Simulation summary

compound	symmetry	system	method	V/N [A^3/atom]	observed
InP	-	[111] axis strained uniaxially by +1.2%	DFT-PBE	26.6	unstrained InP (F-43m): volume 25.03 Å³/atom (diffraction)
LaMnSn2	P4/nmm	-	DFT-r2SCAN	26.7	-